DFT results

With r²SCAN, we obtain for Ag2CuF6 (P2_1/c) an atomic volume of 13.2 Å³/atom.
With PBE, we obtain for Sr3SiO (Pnma) a net magnetization of 0.00 Bohr magnetons per atom.
With SCAN, we obtain for SnSi3 (P-4m2) an atomic volume of 23.2 Å³/atom.
With r²SCAN, we obtain for U2AsN2 (P-3m1) a K0 of 132 GPa.
With r2SCAN, of the electrons alone, at long wavelengths, we obtain for LiAuS (Cmme) a linear birefringence of 0.453.
With GLLB-SC, we obtain for B3N2As (I-4m2) an orientationally averaged effective hole mass (harmonic average) of 0.398 m₀.
With r²SCAN, we obtain for RbTlO2 (R-3m) a lowest zone-center optical phonon frequency of 72 1/cm and a highest zone-centre vibrational wavenumber excluding the longitudinal-optical (LO) shift of 425 1/cm.
With HSEsol, we obtain for ZnAl2Se4 (Amm2) a computed bandgap of 1.99 eV. Experiment gives ZnAl2Se4 (I-4) a band gap of 3.52 eV (13 K, optical energy gap).
With r²SCAN, we obtain for CaYbHf2O6 (P2_1/m) a crystal density of 8.71 g cm⁻³, an E_compound − E_competing phases of 0 meV atom⁻¹ and a cohesive energy per atom of 7.02 eV/atom.
Calculations on Y2Co2Ga (Immm) with r²SCAN yield a crystal density of 6.44 g cm⁻³, a cohesive energy per atom of 4.43 eV/atom and a D(EF) of 0.35 per eV per atom.
With PBE+D3(BJ), we obtain for Al substituting for Ge (site 3 of 3) in Si3Ge3N8 (Pm) (8.33% Al) (remark: doubtful: the moment doesn't fit the electron count, so bands are partly filled on this k-mesh) a net spin magnetization integrated over the cell of 0.673 μB and a maximum local spin moment of 0.072 μB.
Calculations on rock-salt ScAs (Fm-3m) with PBEsol yield a K0 of 93 GPa.
Calculations on B1 MgS ((001) plane strained biaxially by -1%) with PBE+D3(BJ) yield an atomic volume of 17.3 Å³/atom. When unstrained MgS (Fm-3m) is measured, the volume is 17.61 Å³/atom (diffraction).
Calculations on Na2GdO2(O2) (Pmmm) with r²SCAN yield a ΔHf of -1.86 eV/atom.
Calculations on BiGeSbO6 (P312) (gap: HSE06, wavelength: 589, thickness: 500) with an independent-particle absorption spectrum (r2SCAN, shifted to HSE06's gap) yield a computed energy of the absorption threshold above the fundamental gap of 0.48 eV, a polarization-dependent absorption edge shift of 0.31 eV, an absorption coefficient at 589 nm of 0.00 per μm, a theoretical maximum solar cell efficiency for a film 500 nm thick of 0.0 %, a RI at 589 nm of 2.15 and a refractive-index anisotropy at 589 nm of 0.003.
With PBEsol, we obtain for TiAl2 (P-3m1) a frequency of the lowest Γ-point optical mode (negative values denote imaginary frequencies) of 136.1 1/cm.